DFT results

At the r2SCAN+rVV10 level, KF3 (R-3m) shows a lowest optical phonon frequency of 146 cm⁻¹, a max. Gamma-point phonon frequency (incl. LO/TO splitting) of 652 cm⁻¹ and a combined spectral width of the hyperbolic regions of 294 cm⁻¹.
At the PBEsol+DMFT at 600 K with a fixed double counting, paramagnetic level, MnFeC (P2/m) (double counting: fixed, kelvin: 600) shows a paramagnetic DMFT band gap of 0.0 eV, a m*/m_DFT from DMFT of 3.3, a DMFT-calculated electronic heat capacity coefficient per f.u. of 53.1 mJ/(mol K²), a max. long-lived local moment mz (DMFT, PM phase) of 1.7 Bohr magnetons and a largest unscreened (instantaneous) local moment along one axis within DMFT of 2.52 Bohr magnetons.
At the r2SCAN+U level, HgNiF6 (R-3m) shows a magnetization M of 0.00 Bohr magnetons per atom.
According to the free ion's multiplets, NaEu2SbO6 (R3) has a μ_eff (free f ion, 300 K) of 3.1 Bohr magnetons.
At the DFT (r2SCAN) level, ScMgB (P63/mmc) (non-spin-polarized) shows a bulk modulus B0 of 76 GPa.
At the DFT (r2SCAN) level, BeAl2S4 (I-4) shows a magnetization M of 0.00 Bohr magnetons per atom.
At the DFT (r2SCAN) level, PdBe3B2 (Imm2) shows an average volume per atom of 8.4 Å³/atom.
According to DFT (r2SCAN), ZrTaSi2 (R-3m) has a formation energy of -0.42 eV atom⁻¹.
According to DFT-PBE, WSO6 (R-3) has a formation energy of -1.22 eV atom⁻¹.
At the DFT (r2SCAN) level, LaPtAl (P63/mmc) shows a formation energy of -1.03 eV atom⁻¹.
According to r2SCAN+rVV10, Sr5Sn3 (I4/mcm) has a ρ of 4.40 g/cm3, a ΔE vs. competing phases of 6 meV atom⁻¹, a cohesion energy of 3.29 eV atom⁻¹ and a density of states at the Fermi level of 0.23 per eV per atom.
At the r2SCAN+rVV10 level, strontium thiogallate (SrGa2S4) (Cccm) shows an average volume per atom of 23.4 Å³/atom.
At the a learned potential, quasi-harmonic to first order, on a structure that the potential relaxed and DFT didn't level, Ba2TiOF6 (Cc) shows a mean linear thermal expansivity at 300 K calculated with a machine-learned force field (MLFF) of 18.0 ppm/K, a MLIP-predicted mode-averaged Gruneisen parameter at T = 300 K of 1.44 and a thermal pressure coefficient at 300 K from a machine-learning potential of 3.35 MPa/K.
According to r2SCAN+rVV10, SrAuCl (Pnma) has a formation energy of -1.65 eV atom⁻¹.
According to DFT-PBEsol, half-Heusler YNiSb (under 3 GPa) has a calculated smallest direct gap of 1.311 eV.
According to a learned potential, quasi-harmonic to first order, on a structure that the potential relaxed and DFT didn't, Hf2NbZn (Fm-3m) has a mean linear thermal expansivity at 300 K calculated with a machine-learned force field (MLFF) of 9.0 ppm/K, an average coefficient of linear thermal expansion between 300 and 1000 K from a machine-learned interatomic potential of 9.3 ppm/K, a MLIP-predicted mode-averaged Gruneisen parameter at T = 300 K of 1.55, a thermal pressure coefficient at 300 K from a machine-learning potential of 3.29 MPa/K, a linear thermal expansion coefficient along the a axis at 300 K from a machine-learning potential of 9.0 ppm/K and a coefficient of thermal expansion in the b direction at 300 K calculated with a machine learning interatomic potential of 9.0 ppm/K.
At the DFT (r2SCAN) level, BeB2O4 (R-3) shows a ρ of 3.16 g/cm3, a ΔE vs. competing phases of -25 meV atom⁻¹ and a cohesion energy of 6.64 eV atom⁻¹.
According to DFT-PBEsol, ZrMoSi2 (R-3m) has a wavenumber of the lowest-lying optical phonon at the Brillouin zone centre (negative if imaginary) of 148.2 cm⁻¹.
At the DFT (r2SCAN) level, Li2Mn3O(BO3)2 (Cc) shows a largest site-resolved magnetic moment of 3.87 Bohr magnetons, a magnetization of 0.00 T and an energy advantage of parallel spin alignment over the best alternative arrangement of -152 meV per magnetic atom.
At the DFT-PBEsol level, TaTiMo2 (P2/m) shows a formation energy of -0.08 eV atom⁻¹.
According to DFT (r2SCAN), Cr2UO6 (P-31m) has a ρ of 7.29 g/cm3, a ΔE vs. competing phases of -24 meV atom⁻¹ and a cohesion energy of 6.09 eV atom⁻¹. Measurements on Cr2UO6 (phase not stated) find a density of 7.31 g/cm³ (calculated from X-ray cell, powder X-ray diffraction).
According to DFT-PBEsol, calcite-type zinc carbonate has a wavenumber of the lowest-lying optical phonon at the Brillouin zone centre (negative if imaginary) of 149.9 cm⁻¹, a Tr(κL)/3 at 300 K of 5.280 W/(m K), a κph(300 K) perpendicular to the c axis of 5.248 W/(m K), a lattice contribution to the c-axis thermal conductivity at 300 K of 5.346 W/(m K) and a lattice thermal conductivity (κxx + κyy + κzz)/3 at 300 K with one isotope per element of 5.359 W/(m K). Measurements on it find a thermal conductivity of 3.47 W/(m K) (polycrystal, 308 K, Birch-type apparatus on machined disks) and a thermal conductivity of 3.43 W/(m K) (polycrystal, 97% dense, 308 K, steady state).
According to r2SCAN+rVV10, rock-salt manganese telluride has a ρ of 6.23 g/cm3 and a cohesion energy of 3.49 eV atom⁻¹. Measurements on MnTe (P63/mmc) find a cohesive energy of 585 kJ/mol (heats of formation). Measurements on MnTe (hexagonal, P63/mmc) find a density of 6 g/cm³ (298 K).
According to r2SCAN+U+rVV10, cobalt(II) bromide (CoBr2) (I-42d) has a formation energy of -0.63 eV atom⁻¹. Experiment gives CoBr2 (P-3m1) a formation enthalpy of -221 kJ/mol (298 K).
At the MACE-MPA-0 (machine-learned potential) level, alpha-LiAlO2 (R-3m) (+0.8% biaxial strain in the (11-20) plane) shows an average volume per atom of 8.4 Å³/atom. Experiment gives unstrained LiAlO2 (P41212) a volume of 10.43 Å³/atom (345 K, diffraction).
At the HSE06 with charged-cell correction level, aluminum-doped 4H-SiC with a doping concentration of 10^17.8 cm⁻³, grown at 1875 °C, an anion share of 1 and a hydrogen pressure of 10^−1.7 bar (remark: hydrogen from H2 or its compound with the anion, whichever gives it the lower chemical potential) shows an acceptor level above the valence band maximum of 0.213 eV.
At the r2SCAN+rVV10 level, KLiCdSe2 (P3m1) shows a ρ of 4.08 g/cm3 and a cohesion energy of 3.04 eV atom⁻¹.
At the DFT-PBE level, Mo2ReB3 (Cmcm) shows a magnetization M of 0.00 Bohr magnetons per atom.
At the DFT (r2SCAN) level, RuCu (P-6m2) shows a density of states N(E) averaged over approximately EF ± 0.2 eV of 1.180 states/eV per atom, an average electron speed at the Fermi level of 3.723 10⁵ m/s, an isotropically averaged Drude plasma energy of 7.355 eV, a ħω_p,ab of 8.044 eV, a Drude ħω_p (c-axis component) of 5.732 eV and a mean ρ0 × λ over crystal directions of 4.735 10⁻¹⁶ Ω m².
At the DFT (r2SCAN) level, yttrium hexaboride (YB6) (P4/mmm) shows a ρ of 3.73 g/cm3 and a density of states at the Fermi level of 0.111 per eV per atom. In the lab, YB6 (Pm-3m) shows a density of 3.72 g/cm³ (288 K).
At the r2SCAN+rVV10 level, Na3TaTe4 (P-43m) shows a ρ of 3.05 g/cm3, a ΔE vs. competing phases of 113 meV atom⁻¹ and a cohesion energy of 3.37 eV atom⁻¹.
According to DFT-PBEsol, zinc telluride (ZnTe) (F-43m) has an a of 6.071 Å, a ρ of 5.729 g/cm3, a nearest-neighbor distance averaged over all atoms of 2.629 Å and an avg. distance from Zn to its 4 NNs of 2.629 Å. In the lab, it shows a = 6.104 Å (300 K) and a density of 5.65 g/cm³.